V2CrMn3 (space group P4/mmm)
functional: r2SCAN
states at the Fermi level per eV per atom of its element (V 3d): 0.27
states at the Fermi level per eV per atom of its element (Cr 3d): 0.33
states at the Fermi level per eV per atom of its element (Mn 3d): 0.18

orthorhombic BaYAgSe$_{3}$ (space group Cmcm), calculated at 300 K
functional: r2SCAN+rVV10
median speed (heat carriers along the worst direction): 1.5 km/s
median lifetime (heat carriers along the worst direction): 19 ps

tetragonal NbPt$_{2}$Cu (space group P4/mmm)
functional: r2SCAN
permittivity at 633 nm (ε1): -8.8
permittivity at 633 nm (ε2): 26

orthorhombic Ti$_{12}$HfIn$_{3}$ (space group Imm2)
functional: r2SCAN
density of states within about 0.4 eV of the Fermi level: 1.088 states/eV per atom

monoclinic SrAuSbSe$_{3}$ (space group P2$_{1}$/m)
functional: r2SCAN+rVV10
electrons per atom (filled shells, Au 5d): 9.6
band centre from the Fermi level (filled shells, Au 5d): -4.49 eV
electrons per atom (filled shells, Sb 5s): 1.9
band centre from the Fermi level (filled shells, Sb 5s): -9.02 eV
electrons per atom (filled shells, Sb 5p): 2.5
electrons per atom (filled shells, Se 4p): 4.8

BaCu2GeSe4 (space group P3121)
functional: HSE06
theoretical band gap: 1.61 eV
expt.: band gap = 1.88 eV (powder)

tetragonal CaZrV$_{2}$O$_{8}$ (space group I-4m2), negative charge carriers (e⁻)
functional: r2SCAN+SOC
Seebeck coefficient at 300 K (doping 1e+18 per cm³): -492 μV/K
Seebeck coefficient at 300 K (doping 1e+19 per cm³): -296 μV/K
Seebeck coefficient at 300 K (doping 1e+20 per cm³): -122 μV/K
Seebeck coefficient at 300 K (doping 1e+21 per cm³): -32 μV/K

Ho3FeB7 (space group Cmcm), (100) surface, ending in Ho3FeB7 over Ho3FeB7
functional: r2SCAN
work function: 3.82 eV

orthorhombic bismuth titanate (Bi$_{4}$Ti$_{3}$O$_{12}$) (space group Aea2)
functional: r2SCAN shifted to the HSE06 gap
onset of direct absorption at 1 per μm: 4.48 eV
theoretical onset above band gap: 0.47 eV
onset of direct absorption at 10 per μm: 4.65 eV
direct absorption at 589 nm: 0.00 per μm
efficiency of an ideal solar cell 0.5 μm thick by direct absorption: 0.0 %

monoclinic Ba$_{4}$PbSeBr$_{2}$ (space group P2/m)
functional: r2SCAN+rVV10
nearest neighbours (Ba–Se): 3.32 Å
nearest neighbours (Ba–Pb): 3.34 Å
nearest neighbours (Ba–Br): 3.45 Å

Al2Sn2Se5 (space group C2/m)
functional: r2SCAN+rVV10 shifted to the HSE06 gap
refractive index at long wavelengths: 2.97
electronic permittivity: 8.84
refractive index at 589 nm: 3.61
birefringence at long wavelengths: 0.625
birefringence at 589 nm: 1.179
onset of direct absorption at 1 per μm: 1.48 eV

orthorhombic Ca$_{2}$ZnN (space group Cmcm)
functional: r2SCAN
quadrupole coupling size (N): 0.493 MHz
highest NQR line (N): 0.492 MHz

rhombohedral Sc$_{4}$MgB$_{4}$ON$_{2}$ (space group R-3m), nonmagnetic calculation
functional: r2SCAN
theoretical band gap: 0.00 eV

a-In$_{2}$O$_{3}$-SnO$_{2}$-Ga$_{2}$O$_{3}$ (molar ratio 37.5:52.9:9.6)
functional: r2SCAN+rVV10
remark: a learned potential made the glass
density: 6.541 g/cm³
Young's modulus: 117.378 GPa
mean coordination of the cations: 5.596
mean bond length: 2.093 Å
formation energy: -1.803 eV/atom

monoclinic LaDy$_{3}$S$_{6}$ (space group P2$_{1}$/m)
functional: r2SCAN
remark: 4f levels left out
energy above hull: 0.0 meV/atom
density: 5.67 g/cm³

rhombohedral Hf$_{2}$Mn$_{3}$Fe (space group R-3m)
functional: OFR2
density of states within about 0.2 eV of the Fermi level: 0.793 states/eV per atom
spin polarisation near the Fermi level: 27.04 %
largest spin moment on one atom: 1.696 μB

MgCuO2 (space group Cmme), +3% uniaxial strain along [010], other dimensions held
functional: PBEsol
remark: without LO-TO splitting
highest zone-center phonon: 503 cm⁻¹

Ta$_{4}$Co$_{2}$PdSe$_{12}$ (2L)
functional: r2SCAN+rVV10
normal stiffness: 65.8 GPa/nm
shear stiffness: 16.9 GPa/nm
gap between the layers' outermost nuclei: 1.27 Å

cubic Mg$_{4}$As$_{3}$ (space group I-43d)
functional: HSE06
theoretical band gap: 0.00 eV

CoIr5Ga6 (space group Cmmm)
functional: r2SCAN
electrons per atom (filled shells, Ga 4p): 2.2
band centre from the Fermi level (filled shells, Ga 4p): -5.33 eV

orthorhombic tungsten(VI) oxide (WO$_{3}$) (space group Pbcm), negative charge carriers (e⁻)
functional: r2SCAN+SOC
Seebeck coefficient at 900 K (doping 1e+18 per cm³): -642 μV/K
Seebeck coefficient at 900 K (doping 1e+19 per cm³): -443 μV/K
Seebeck coefficient at 900 K (doping 1e+20 per cm³): -247 μV/K
Seebeck coefficient at 900 K (doping 1e+21 per cm³): -76 μV/K

Pt2Fe3Si2 (space group C2/m)
functional: SevenNet-0 (machine-learned potential)
bulk modulus: 200 GPa

rhombohedral Fe$_{2}$Ni$_{2}$In (space group R-3m)
functional: HSE12s
magnetic moment: 1.78 μB per atom

a-Al$_{2}$O$_{3}$–SiO$_{2}$–HfO$_{2}$ (30.7 mol% Al$_{2}$O$_{3}$, 43.1 mol% SiO$_{2}$, 26.1 mol% HfO$_{2}$)
functional: r2SCAN+rVV10
remark: a learned potential made the glass
harmonic heat capacity (100 K): 0.179 J/(g K)
harmonic heat capacity (150 K): 0.289 J/(g K)
harmonic heat capacity (200 K): 0.382 J/(g K)
harmonic heat capacity (250 K): 0.459 J/(g K)
harmonic heat capacity (300 K): 0.521 J/(g K)
harmonic heat capacity (400 K): 0.609 J/(g K)